hexagonal CsRb2Au3Bi2 (No. 194) | r²SCAN+rVV10 | compression modulus 18 GPa
hexagonal Pt2PbBi (No. 187) | DFT (r2SCAN) | compression modulus 112 GPa
Nb3Zn4Al3 (Cmmm) | DFT (r2SCAN) | compression modulus 139 GPa
CoSi(PO4)2 (C2) | DFT (r2SCAN) | compression modulus 18 GPa
rhombohedral TmPd5In4 (No. 166) | DFT (PBE) | compression modulus 112 GPa
CsCl-type YCu | DFT (PBEsol) | compression modulus 78 GPa; vs expt.: bulk modulus 70.5 GPa (single crystal, from single-crystal elastic constants)
Nowotny–Juza LiCdAs | r²SCAN+rVV10 | compression modulus 55 GPa
hexagonal TiVC2 (No. 194) | DFT (r2SCAN) | compression modulus 281 GPa
cubic Co2AlSi (No. 225) | DFT (r2SCAN) | compression modulus 222 GPa
orthorhombic CoB2 (No. 62) | DFT (r2SCAN) | compression modulus 268 GPa
orthorhombic CrSiB (No. 63) | DFT (PBE) | compression modulus 238 GPa
B1 YSe | DFT (PBEsol) | compression modulus 88 GPa; vs expt.: bulk modulus 82 GPa (powder, high-pressure energy-dispersive XRD)
NbC (P63/mmc) | DFT (PBEsol) | compression modulus 316 GPa; vs expt.: NbC (NaCl type, Fm-3m): bulk modulus 311 GPa
rhombohedral AlInGa2S6 (No. 146) | DFT (PBEsol) | compression modulus 94 GPa
InB3N4 (P-43m) | PET-OMAD-S (machine-learned potential) | compression modulus 270 GPa
rhombohedral MgHg(CO3)2 (No. 148) | DFT (r2SCAN) | compression modulus 106 GPa
hcp Y | PET-MAD-S 1.6 (machine-learned potential) | compression modulus 38 GPa; vs expt.: bulk modulus 41 GPa (hcp)
rhombohedral Tl2AgGaF6 (No. 148) | r²SCAN+rVV10 | compression modulus 60 GPa
tetragonal GdPa4N5 (No. 129) | DFT (r2SCAN) | compression modulus 218 GPa
GaSb, +1% uniaxial strain parallel to [001] | DFT (PBEsol) | compression modulus 50 GPa; vs expt.: unstrained GaSb (F-43m): bulk modulus 56.5 GPa
tetragonal CsTlPo2 (No. 140) | r²SCAN+rVV10 | compression modulus 17 GPa
orthorhombic Zr3TiO8 (No. 21) | DFT (PBEsol) | compression modulus 185 GPa
cubic BeWO4 (No. 216) | DFT (r2SCAN) | compression modulus 90 GPa
rhombohedral InBNSb (No. 160) | MACE-MPA-0 (machine-learned potential) | compression modulus 62 GPa